DFT results

| Compound | Space group | System | Theory | Result | measured |
|---|---|---|---|---|---|
| Rh3Al4 | C2/m | - | BEEF-vdW | DOS near EF (about ±0.4 eV) 0.440 states/eV per atom | - |
| SnNb2O6 | C2/c | - | HSE | calculated band gap Eg 2.49 eV | band gap = 2.3 eV |
| TeP2O6F2 | P-3, no. 147 | +1% equibiaxial strain in (0001) | HSE06+D3 | volume 14.7 Å^3/atom | - |
| LiTlTcCl6 | P-31c | - | r²SCAN+rVV10 | energy above the hull (EAH) 57 meV atom⁻¹; cohesive energy 3.40 eV per atom; density 3.60 g cm⁻³; SOC-corrected formation energy -1.321 eV per atom | - |
| Ba3Mg7In4 | C2/m, no. 12 | - | r²SCAN | ΔEf -0.31 eV per atom | - |
| LiAgS4O14 | P-1, no. 2 | - | r²SCAN | energy above the hull (EAH) 10 meV atom⁻¹; cohesive energy 4.04 eV per atom; density 2.76 g cm⁻³ | - |
| FeRuSb4 | P2/m | - | r²SCAN | ΔEf -0.10 eV per atom | - |
| TaIrCu | Imm2, no. 44 | - | r²SCAN | ε1 at 633 nm 5.4; imaginary permittivity ε″ at 633 nm 18 | - |